WCrCoIr in Pmmm, No. 47 was studied in r2SCAN, where its E_f equals -0.01 eV/atom.
Within r²SCAN+rVV10 with HSE06 band edges, P-31m CaSb2O6(10-12) on I-4 Cu2ZnSnS4(100) is found to have a valence-band edge of the film above that of the substrate of -2.98 eV and a conduction-band edge of the film above that of the substrate of 0.490 eV.
Within HSE06, Na3AuTe2 in R-3c, No. 167 is found to have a calculated bandgap of 2.77 eV.
Holes in CuMg14AlO16 in P4/mmm was studied in HSE06 + spin-orbit coupling, where its maximum power factor divided by relaxation time at room temperature equals 10 ×10¹⁰ W/(m K² s), its maximum power factor divided by relaxation time at 600 K equals 14 ×10¹⁰ W/(m K² s) and its maximum power factor divided by relaxation time at 900 K equals 17 ×10¹⁰ W/(m K² s).
CaO3 in Aea2 was studied in r2SCAN, where its static dielectric constant ε_0 equals 8.8.
wurtzite ZnTe in P63mc, No. 186 ([0001]–[1-100] shear strain: +2.25%) was studied in r2SCAN, where its calculated direct gap E_g,dir equals 1.814 eV. Measurements on ZnTe (P63mc) find a band gap of 2.3 eV (nanostructure, micro-photoluminescence of single nanowires at room temperature).
TiW2AlC2 in P63/mmc, No. 194 (under biaxial strain of -1.5% in the (0001) plane) was studied in PBEsol+DMFT, where its largest paramagnetic-state d-shell local moment at long times equals 0.030 μ_B, its largest equal-time local magnetic moment of any d shell equals 1.511 μ_B and its QP mass enhancement equals 1.011.
Within r2SCAN, Ca2Rh5B4 in Fmmm, No. 69 is found to have a transition temperature T_c calculated with μ* set to 0.10 of 10 K and a transition temperature T_c calculated with μ* set to 0.16 of 5.3 K.
Within r²SCAN + spin-orbit coupling, holes in KTbS2 in R-3m is found to have a maximum power factor divided by relaxation time at room temperature of 7.9 ×10¹⁰ W/(m K² s), a maximum power factor divided by relaxation time at 600 K of 20 ×10¹⁰ W/(m K² s) and a maximum power factor divided by relaxation time at 900 K of 39 ×10¹⁰ W/(m K² s).
Ag5MgSbO6 in P-31c, No. 163 was studied in r2SCAN, where its conduction-band density-of-states effective mass equals 0.37 mₑ, its conduction-band effective DOS at room temperature equals 5.7e+18 cm⁻³, its gap to the next-higher conduction band equals 1.19 eV, its effective mass of a hole (m*_h) equals 1.2 mₑ, its effective hole mass for density of states calculations equals 2.7 mₑ and its effective density of states in the valence band at room temperature equals 1.1e+20 cm⁻³.
Within r²SCAN+rVV10, CsHgAsS3 in P21/c is found to have an effective mass m_n* for electrons 8° away from the c axis of 0.31 mₑ, a m_e*[010] of 0.45 mₑ and an effective mass of conduction electrons along a direction inclined 8° to the reciprocal lattice vector a* of 1.2 mₑ.
tetragonal MoB (001) on orthorhombic SiS2 (010) was studied in r²SCAN+rVV10 with HSE06 band edges (remark: this method failed a lab check: a barrier's change between two metals on one substrate), where its n-type Schottky barrier equals 1.57 eV and its p-type Schottky barrier equals 2.31 eV.
Within PET-OMat-S (machine-learned potential), Ba4Ca3ScSb4 in I-42m, No. 121 is found to have a modulus of rigidity (Hill average) of 15.46 GPa, a polycrystalline Young's modulus (Hill) of 39.19 GPa, a highest Γ-point phonon frequency of the simulation cell of 200.5 cm-1, an E_mix (ref. BaCaSb and BaScSb, both P4/nmm) of 20.38 meV atom⁻¹ and a Hill-averaged Poisson ratio of 0.268.
CuGeSi3 in P-3m1, No. 164 (gap: HSE06, wavelength: 365, period: 100, width: 30, height: 150) was studied in Meep, on r²SCAN, where its polarization extinction ratio (PER) of the wire grid at 365 nm equals 45.1 dB and its pass-axis transmittance of the wire grid at 365 nm equals 54 %.
Within r2SCAN, Mo on AlAs (001) is found to have an energy per unit interface area of 1.65 J m-2.
Within r²SCAN+U, RbNpVBr6 in P-31c, No. 163 is found to have a V–Br nearest-neighbor distance of 2.68 Å, a Np–Br nearest-neighbor distance of 2.91 Å and a Rb–Br nearest-neighbor distance of 3.44 Å.
Within r²SCAN+rVV10 shifted to the HSE06 gap, SrV2F12 in P-4m2, No. 115 is found to have an absorption threshold for vertical transitions at α = 1 μm⁻¹ of 5.03 eV, a calculated absorption onset relative to the band gap of 0.20 eV, an absorption threshold for vertical transitions at α = 10 μm⁻¹ of 5.11 eV, an α at 589 nm (direct transitions only) of 0.00 per μm and a η_max of an ideal 0.5 μm thick solar cell (direct transitions only) of 0.0 %.
A Ge antisite on the Sn site (Ge_Sn) in SnGeTe2 in R3m, No. 160 (under the most favorable growth conditions for the defect) was studied in r²SCAN+rVV10 with HSE06 band edges, where its formation energy E_f of the defect with charge 0 for a Fermi level at the top of the valence band equals 0.01 eV and its formation energy E_f of the defect with charge -2 for a Fermi level at the top of the valence band equals 0.47 eV.
Within r²SCAN+rVV10, the trigonal PtSe2 (0001)/fluorite-type PtIn2 (111) interface is found to have an ideal work of separation (W_sep) of 0.83 J m-2, a shortest interfacial contact distance of 2.65 Å and a contact potential difference V_CPD of 0.80 eV.
KY3H4F6 in Fm-3m was studied in HSE06, where its E_f equals -2.69 eV/atom.
Within r²SCAN + spin-orbit coupling, C14H18O8 in P21, No. 4 is found to have a SOC-induced valence-band spin splitting of 0.00 meV and a spin-splitting energy ΔE (CB) of 0.00 meV.
Within r2SCAN, Ba2Ag2Au4Al in I4/mmm, No. 139 is found to have a CIELAB lightness L* of 78, an a* of 1, a b* value of 1 and a CIELAB chroma C* of 1.
CeMg2H7 in P41212, No. 92 (300 K) was studied in r2SCAN, where its median mean free path of heat-carrying phonons equals 54 nm, its median heat-carrier speed equals 3.1 km s⁻¹ and its median relaxation time of heat-carrying phonons equals 16 ps.
Within r2SCAN, NaMg3Si4O11F in C2 is found to have a ΔE_hull of 0.0 meV atom⁻¹, an atomisation energy per atom of 5.92 eV/atom and a density ρ of 2.99 g cm⁻³. As measured, NaMg3Si4O11F (fluor-magnesio-richterite, C2/m) has a density of 2.994 g/cm³ (single crystal).